* BaMn3Ge2 [P6_3/mmc]: DFT (r2SCAN) mean atomic volume 21.5 Å3/atom
* Ba2ZnO3 [C2/c]: DFT (r2SCAN) mean atomic volume 17.4 Å3/atom; vs lab value: volume = 17.36 Å³/atom (diffraction)
* ordered CdSe0.5S0.5 [R-3m]: r²SCAN+rVV10 mean atomic volume 21.3 Å3/atom
* YZnPO [R-3m]: PET-MAD-S 1.6+D3(BJ) (machine-learned potential) mean atomic volume 16.1 Å3/atom
* Mg2GeSe4 [I-42m]: r²SCAN+rVV10 mean atomic volume 26.2 Å3/atom
* Pt5RuZn4 [P4/mmm]: DFT-PBEsol mean atomic volume 14.2 Å3/atom
* K2In2O2TeS [Pmm2]: SevenNet-0 (machine-learned potential) mean atomic volume 27.5 Å3/atom
* SrN [C2/m]: DFT (r2SCAN) mean atomic volume 21.4 Å3/atom
* Pu3Pd4 [R-3]: DFT (r2SCAN) mean atomic volume 21.5 Å3/atom; vs lab value: volume = 21.09 Å³/atom (diffraction)
* SrMg3Ge2 [Pn-3m]: PET-OMAD-S (machine-learned potential) mean atomic volume 25.8 Å3/atom
* PdNiInSn [P4mm]: PET-MAD-S 1.6 (machine-learned potential) mean atomic volume 17.6 Å3/atom
* CdI2-type TiCl2: RPBE mean atomic volume 27.6 Å3/atom